1. SnZrGe2 [Cmcm, orthorhombic]: r²SCAN volume 20.2 Å³ per atom
2. Ca3NaSb2H [Immm, orthorhombic]: r2SCAN+rVV10 EFG tensor eigenvalue Vzz for Na 0.25 ×10²¹ V/m², asymmetry parameter of the electric field gradient at Na 0.97, absolute value of the nuclear quadrupole coupling constant of sodium 0.626 MHz, maximum sodium nuclear quadrupole resonance (NQR) frequency 0.359 MHz, EFG tensor eigenvalue Vzz for Sb 2.76 ×10²¹ V/m², asymmetry parameter of the electric field gradient at Sb 0.16
3. Au2BaSi [Pm, monoclinic]: r²SCAN volume-normalised absorption cross-section of a small spherical particle in water over 400–700 nm 17 μm²/μm³, volume-normalised absorption cross-section of a small spherical particle in water over 700–1350 nm 4.9 μm²/μm³
4. Al4Rh5Ni [P4/mmm, tetragonal]: r²SCAN nearest-neighbour Rh–Al distance 2.53 Å, nearest-neighbour Ni–Rh distance 2.56 Å
5. triplatinum tetroxide [Pm-3n, cubic], -1.5% [001] uniaxial strain: r²SCAN mass per unit volume 12.29 g/cm³, average nearest-neighbor distance 1.978 Å, minimum first-shell coordination distance d_min of O 1.977 Å, maximum distance from O to its first-shell neighbors 1.983 Å, average transverse strain 0.531 %; vs measured: unstrained Pt3O4 (cubic): density 12.3 g/cm³
6. orthorhombic OsB2 [Pmmn]: PBEsol isotropic shear modulus 173 GPa, effective isotropic Young modulus Y 441 GPa, Poisson coefficient ν in the isotropic approximation 0.277, elastic stiffness constant C11 566 GPa, elastic stiffness constant C12 190 GPa, elastic stiffness constant C13 133 GPa; vs measured: Young's modulus 410 GPa (polycrystal, nanoindentation)
7. PtCuBiS3 [P212121, orthorhombic], tin atom occupying a bismuth lattice site (Sn_Bi), under the most favorable growth conditions for the defect: r2SCAN with HSE06 band edges energy of formation for net charge 0 with the electron chemical potential at the VBM 0.93 eV, energy of formation for net charge -1 with the electron chemical potential at the VBM 1.02 eV
8. TiMnCo2Ir2Ga2 [P-4m2]: PBEsol EPC constant λ for minority-spin electrons 0.019, λtr (minority spin) 0.018